Crystal, Symmetry, Functional, Result, observed
V2O5, No. 11, r²SCAN+rVV10, energy of formation -2.5 eV/atom, V2O5 (Pmmn): formation enthalpy -373 kcal/mol (298 K)
PtHg4, Im-3m, r2SCAN, net moment 0.0 μB/atom, -
Ti7N3, No. 160, r2SCAN, net moment 0.0 μB/atom, -
CrS2, Pnnm, PBE, net moment 0.7 μB/atom, -
SrNi2F6, P-31m, r²SCAN+rVV10, energy of formation -2.9 eV/atom, -
Nb5VSn2, No. 115, PBE, shear modulus 25 GPa; Young's modulus 72 GPa, -
Nb3WB2C3, R3m, r2SCAN, energy of formation -0.5 eV/atom, -
CsCdPO4, P63, r²SCAN+rVV10, volume 18 Å³/atom, "CsCdPO4 (P21): volume 17.27 Å³/atom (100 K, diffraction)"
rock-salt KBr, Fm-3m, PBEsol, shear modulus (Hill average) 8.15 GPa; Young's modulus (Hill average) 20.81 GPa; elastic constant C11 36.92 GPa; elastic constant C12 4.79 GPa; elastic constant C44 4.99 GPa; highest zone-centre vibration of the computed cell 122.0 cm⁻¹, "shear modulus 7.2 GPa (rocksalt), Young's modulus 26.9 GPa (cubic, single crystal), C11 34.6 GPa (rock-salt, single crystal, 293 K), C12 5.6 GPa (single crystal, extrapolated to 0 K), C44 5.1 GPa (rock-salt, single crystal, 293 K)"
KSnAs, No. 186, HSE06, calculated band gap 0.9 eV, "band gap 0.65 eV (powder, diffuse reflectance)"
AsSeI, No. 14, r2SCAN, electronic permittivity 8.76, -
K2AgCoF6, No. 2, r²SCAN+U, largest atomic moment 3.09 μB; magnetisation 0.00 T; lead of parallel spins over the best other order -13 meV per magnetic atom, -